{"compound": "ScNi4Sb", "space_group": "F-43m", "method": "r2SCAN meta-GGA", "computed band gap [eV]": 0.00}
{"compound": "SrPd2Bi", "space_group": "R-3m", "method": "r2SCAN+rVV10", "colour CIELAB (L*)": 74, "colour CIELAB (a*)": 3, "colour CIELAB (b*)": 19, "colour CIELAB (C*)": 19}
{"compound": "anatase TiO2", "system": "(001) biaxial strain, ε∥ = +1.6%, ε⊥ = 0", "method": "HSE06 hybrid DFT", "computed smallest direct gap [eV]": 3.791, "experiment": "unstrained TiO2 (anatase, I41/amd): smallest direct gap 3.98 eV (experiment quoted from earlier work)"}
{"compound": "UO2", "space_group": "Fm-3m", "method": "HSEsol", "volume [Å³/atom]": 13.2, "experiment": "volume 13.63 Å³/atom (diffraction)"}
{"compound": "BiMgIO6", "space_group": "P312", "method": "r2SCAN shifted to the HSE06 gap with spin–orbit coupling", "refractive index at long wavelengths": 2.14, "electronic permittivity": 4.60, "refractive index at 589 nm": 2.26, "birefringence at long wavelengths": 0.027, "birefringence at 589 nm": 0.032, "onset of direct absorption at 1 per μm [eV]": 2.66}
{"compound": "CaPd2GeSi", "space_group": "P4/nmm", "method": "r2SCAN meta-GGA", "mean Bader charge (Ca) [e]": 1.44, "mean Bader charge (Pd) [e]": -0.90, "mean Bader charge (Ge) [e]": 0.00, "mean Bader charge (Si) [e]": 0.36}
{"compound": "Hf3SnO8 (001) surface", "space_group": "P2", "system": "2 O termination above 2 Hf, from the bulk band edges", "method": "r2SCAN meta-GGA", "surface electron affinity [eV]": 3.11}
{"compound": "Mg2Zn4Se3S2Te", "space_group": "P1", "method": "HSE06 hybrid DFT", "computed band gap [eV]": 2.91}
{"compound": "SrAsH", "space_group": "P21/m", "method": "r2SCAN meta-GGA", "mean Bader basin volume (Sr) [Å³]": 20.2, "mean Bader basin volume (As) [Å³]": 39.0, "mean Bader basin volume (H) [Å³]": 8.0}
{"compound": "Mg2GaSbN4", "space_group": "Pmn21", "method": "an optimally tuned hybrid (PBE-based, with a spin-orbit correction)", "computed excess of the least direct gap over the band gap, by the optimally tuned hybrid [eV]": 0.00}
{"compound": "Al2TeSe4", "space_group": "I4/m", "method": "DFT-LDA", "lowest optical phonon at the zone centre (negative if imaginary) [cm⁻¹]": 95.88}
{"compound": "Rb6Zn2O5", "space_group": "C2/m", "method": "r2SCAN meta-GGA", "hole mass (at 3° from [101]) [m_e]": 3.3, "hole mass (along b) [m_e]": 13, "hole mass (at 2° from [10−1]) [m_e]": 29}
{"compound": "pyrochlore Lu2Ge2O7", "space_group": "Fd-3m", "system": "electron transport", "method": "r2SCAN with spin–orbit coupling", "highest power factor over relaxation time (300 K) [×10¹⁰ W/(m K² s)]": 2.4, "highest power factor over relaxation time (600 K) [×10¹⁰ W/(m K² s)]": 6.5, "highest power factor over relaxation time (900 K) [×10¹⁰ W/(m K² s)]": 12}
{"compound": "K8OBr3Cl3", "space_group": "R-3m", "method": "r2SCAN+rVV10", "formation energy [eV/atom]": -1.93}
{"compound": "zinc-blende ZnS", "space_group": "F-43m", "system": "Ag on Zn's site next to interstitial H", "method": "HSE06 hybrid DFT", "binding energy (positive if they attract) (Fermi level at the valence band's top) [eV]": 0.57, "binding energy (positive if they attract) (Fermi level at mid-gap) [eV]": 1.12, "binding energy (positive if they attract) (Fermi level at the conduction band's bottom) [eV]": -0.49, "binding energy (positive if they attract) (between neutral defects) [eV]": 3.25}
{"compound": "Na2Cr2HfS6", "space_group": "C2/m", "method": "r2SCAN meta-GGA", "nearest neighbours (Cr–S) [Å]": 2.43, "nearest neighbours (Hf–S) [Å]": 2.54, "nearest neighbours (Na–S) [Å]": 2.82}
{"compound": "MgZrRh", "space_group": "P4/nmm", "method": "HSE06 hybrid DFT", "remark": "doubtful: it includes the strain energy of another functional's geometry", "formation energy [eV/atom]": -0.65}
{"compound": "Ba4CaS5", "space_group": "R-3m", "system": "(10-110) surface, ending in Ba4CaS5 over Ba4CaS5, from the bulk band edges", "method": "r2SCAN+rVV10", "surface electron affinity [eV]": 2.21}
{"compound": "Cr2GeTe6", "space_group": "P-31m", "method": "r2SCAN+rVV10", "field gradient Vzz (Cr) [×10²¹ V/m²]": 0.99, "field gradient's asymmetry (Cr)": 0.00, "quadrupole coupling size (Cr) [MHz]": 3.61, "highest NQR line (Cr) [MHz]": 1.80, "field gradient Vzz (Ge) [×10²¹ V/m²]": 1.21, "field gradient's asymmetry (Ge)": 0.00}
{"compound": "Sr2AuSb", "space_group": "Fm-3m", "system": "holes", "method": "HSE06 with spin–orbit coupling", "highest power factor over relaxation time (300 K) [×10¹⁰ W/(m K² s)]": 22, "highest power factor over relaxation time (600 K) [×10¹⁰ W/(m K² s)]": 66, "highest power factor over relaxation time (900 K) [×10¹⁰ W/(m K² s)]": 120}
{"compound": "InHfTe2", "space_group": "P-3m1", "method": "r2SCAN+rVV10", "wavelength (dip in reflectance) [nm]": 540, "reflectance (dip in reflectance) [%]": 29}
{"compound": "HfZrPdZn", "space_group": "P4mm", "method": "r2SCAN meta-GGA", "states at Fermi level with spin-orbit coupling [per eV per atom]": 0.71}
{"compound": "Y2SnGe2", "space_group": "Cmmm", "method": "r2SCAN meta-GGA", "mean Bader charge (Y) [e]": 1.59, "mean Bader charge (Sn) [e]": -0.91, "mean Bader charge (Ge) [e]": -1.13}
{"compound": "Rb3Ba2USe6", "space_group": "C2/m", "method": "r2SCAN+rVV10", "field gradient Vzz (Ba) [×10²¹ V/m²]": 6.22, "field gradient's asymmetry (Ba)": 0.07, "quadrupole coupling size (Ba) [MHz]": 35.5, "highest NQR line (Ba) [MHz]": 17.8}